## Li3TaSe4 (space group P-43m, No. 215)
HSE06 results
theoretical E_gap: 3.48 eV

## Ga3P2Sb (space group I-4m2)
HSE06@PBE results
theoretical E_gap: 1.23 eV
measured: Ga3P2Sb (alloy, F-43m): band gap = 1.7 eV (film, spectroscopic ellipsometry)